[HSE06 + SOC] SrYAgSeS2 (space group Cmcm, No. 63), p-type carriers: 600 K Seebeck coefficient when doped to 1e+18 carriers per cubic centimeter = 624 μV/K, 600 K Seebeck coefficient when doped to 1e+19 carriers per cubic centimeter = 428 μV/K, 600 K Seebeck coefficient when doped to 1e+20 carriers per cubic centimeter = 244 μV/K, 600 K Seebeck coefficient when doped to 1e+21 carriers per cubic centimeter = 95 μV/K
[r²SCAN+U] MnRhAsO6 (space group P-31c, No. 163): theoretical density = 5.92 g/cm³
[hybrid DFT (HSE06)] Ca3N2 (space group R-3c, No. 167): calculated minimum direct band gap = 1.864 eV; vs measured: Ca3N2 (α, anti-bixbyite, Ia-3): band gap 1.55 eV
[DFT (r2SCAN)] Sc2MnGa5 (space group I4/mmm, No. 139): average Bader volume per Sc atom = 11.2 Å^3, average Bader volume per Mn atom = 15.8 Å^3, average Bader volume per Ga atom = 19.3 Å^3
[hybrid DFT (HSE06)] KAgHF6 (space group P1, No. 1): maximum magnitude of the atomic-sphere moment μ(Ag) = 0.42 Bohr magnetons, maximum magnitude of the atomic-sphere moment μ(F) = 0.19 Bohr magnetons
[DFT (r2SCAN)] Rb3CuSi4 (space group Pmmn, No. 59): energy above hull (E_hull) = 0.0 meV/atom, E_coh = 3.23 eV per atom, theoretical density = 2.91 g/cm³
[r²SCAN+rVV10 with HSE06 band edges] cubic BaZrO3(110)/cubic InP(110) heterointerface: valence-band edge of BaZrO3 above that of InP = -2.57 eV, conduction-band edge of BaZrO3 above that of InP = 0.730 eV
[DFT (r2SCAN)] Ba3Pd4As4 (space group Pmmm): wavelength of the reflectance dip = 610 nm, reflectance R(λ_dip) = 34 %
[DFT (r2SCAN)] YbPdSn2 (space group Cmcm, No. 63): NN Pd–Sn separation = 2.77 Å, NN Yb–Pd separation = 3.03 Å
[GFN1-xTB (tight binding)] ordered Ga0.2Al0.8P (space group R3m, No. 160): mean atomic volume = 21.6 Å³/atom
[r²SCAN+rVV10] Ba2CeSnS6 (space group P21/c): occupied Sn 5s band centre relative to the VBM = -7.91 eV, per-atom electron population of the occupied Sn(5p) states = 2.0, per-atom electron population of the occupied S(3p) states = 4.8, occupied S 3p band centre relative to the VBM = -1.43 eV
[r²SCAN with HSE06 band edges] AgAlGe2O6 (space group C2/c), Al on Ge's site (remark: further charges may be stable): PL FWHM (300 K, electron capture, initial charge 0) = 0.65 eV
[DFT (r2SCAN)] Rh2ZnAl (space group P4/mmm, No. 123): electric field gradient Vzz at Rh = 0.39 ×10²¹ V/m², EFG asymmetry parameter η at the Rh site = 0.00, electric field gradient Vzz at Zn = 0.22 ×10²¹ V/m², EFG asymmetry parameter η at the Zn site = 0.00, magnitude of e²qQ/h at the Zn site = 0.635 MHz, highest NQR transition frequency for Zn = 0.191 MHz
[DFT (r2SCAN)] Pd9PtAu2 (space group P4/mmm, No. 123): bulk modulus = 184 GPa
[r²SCAN+rVV10] Pt2SbTe (space group R3m, No. 160): bare plasma frequency ωpl = 6.53 eV, Fermi velocity vF (rms) = 9.49 ×10⁵ m/s, bulk resistivity × electron mean free path = 11.4 ×10⁻¹⁶ Ω m², lowest free-carrier plasma energy = 4.89 eV, maximum plasma energy ħω_p = 7.21 eV, product of resistivity and electron mean free path along the most favourable axis = 9.49 ×10⁻¹⁶ Ω m²
[DFT (r2SCAN)] La3Zn4Ga4 (space group Immm, No. 71): imaginary part of the interband dielectric function at 0.5 eV = 83, imaginary part of the interband dielectric function at 0.75 eV = 36, imaginary part of the interband dielectric function at 1 eV = 27, imaginary part of the interband dielectric function at 1.25 eV = 20, imaginary part of the interband dielectric function at 1.5 eV = 19, imaginary part of the interband dielectric function at 2 eV = 18
[DFT (r2SCAN)] Bi2Pd3O8 (space group C2/m, No. 12): elastic tensor component C46 = 10.8 GPa
[r²SCAN shifted to the HSE06 gap + SOC] PbBi6O4(PO4)4 (space group P-1, No. 2): static refractive index n(0) = 2.10, ion-clamped dielectric constant = 4.39, index of refraction at 589 nm = 2.16, birefringence Δn at long wavelengths = 0.054, refractive-index anisotropy at 589 nm = 0.061, Abbe number = 24
[DFT (r2SCAN)] Na4Cu5O10 (space group C2/m, No. 12): theoretical density = 4.16 g/cm³, energy relative to competing phases = 46 meV/atom, E_coh = 3.76 eV per atom, density of states at the Fermi level = 0.37 per eV per atom
[r²SCAN+U+rVV10] Cu(NH3)2CO3 (space group P21/c): energy above hull (E_hull) = 38 meV/atom, theoretical density = 2.49 g/cm³
[r²SCAN+U] BiMn2PtO8 (space group Cmmm, No. 65): DOS(EF) = 0.091 per eV per atom
[r²SCAN+rVV10] SnO2Se2Cl8 (space group C2/c, No. 15): Bader partial charge averaged over Sn sites = 2.28 e, Bader partial charge averaged over O sites = -1.07 e, Bader partial charge averaged over Se sites = 1.64 e, Bader partial charge averaged over Cl sites = -0.43 e
[r²SCAN shifted to the HSE06 gap] SrTa2O6 (space group P-31m, No. 162): static refractive index n(0) = 1.93, ion-clamped dielectric constant = 3.74, index of refraction at 589 nm = 1.97, birefringence Δn at long wavelengths = 0.102, refractive-index anisotropy at 589 nm = 0.110, Abbe number = 38
[r²SCAN+U] MnHfO3 (space group R-3, No. 148): volume scaling exponent of the magnetic moment = 0.10, inverse volume compressibility = 156 GPa
[r²SCAN+rVV10] cubic Co(100)/cubic NbN(100) interface: work of separation W_sep = 2.65 J/m2, minimum distance across the interface d_min = 2.10 Å, contact potential difference Φ(Co) − Φ(NbN) = 1.53 eV
[r²SCAN+U] Cs2KTiF6 (space group Immm, No. 71): magnitude of e²qQ/h at the K site = 0.303 MHz, highest NQR transition frequency for K = 0.155 MHz, electric field gradient Vzz at Ti = 8.97 ×10²¹ V/m², EFG asymmetry parameter η at the Ti site = 0.17, magnitude of e²qQ/h at the Ti site = 53.6 MHz, highest NQR transition frequency for Ti = 11.4 MHz
[r²SCAN+rVV10] ZrI2 (space group P63/mmc): theoretical density = 6.19 g/cm³, energy relative to competing phases = 22 meV/atom, E_coh = 3.99 eV per atom
[DFT (r2SCAN)] wurtzite MgSe (space group P63mc), +1.2% biaxial strain in the (10-10) plane: lowest q = 0 optical phonon frequency ν_opt (minus sign if imaginary) = 60.29 1/cm, mean κ_lat (T = 300 K) = 25.69 W/m·K, lattice thermal conductivity κ⊥ (normal to c) at room temperature = 24.53 W/m·K, lattice thermal conductivity κL along c at room temperature = 28.00 W/m·K, directionally averaged lattice thermal conductivity at room temperature without isotope scattering = 28.50 W/m·K
[DFT (r2SCAN)] InGaAl3Sb5 (space group Cm, No. 8), (001) plane strained biaxially by +1.6%: harmonic mean of the directional hole effective masses = 0.144 m0, strain energy Es = 4.154 meV/atom, mean in-plane normal stress in the tension-positive convention = 1.351 GPa
[PET-OMat-S (machine-learned potential)] Li2SrGeS4 (space group I-42m, No. 121): mean atomic volume = 21.4 Å³/atom; vs measured: volume 20.73 Å³/atom (293 K, diffraction)
[r²SCAN+rVV10 with HSE06 band edges] Pnnm OsAs2(101) on Fd-3m Si(100): valence-band edge of OsAs2 above that of Si = -0.0454 eV, conduction-band edge of OsAs2 above that of Si = 0.0930 eV
[r²SCAN+rVV10] BaPdBi (space group P6_3/mmc, No. 194): mean atomic volume = 31.1 Å³/atom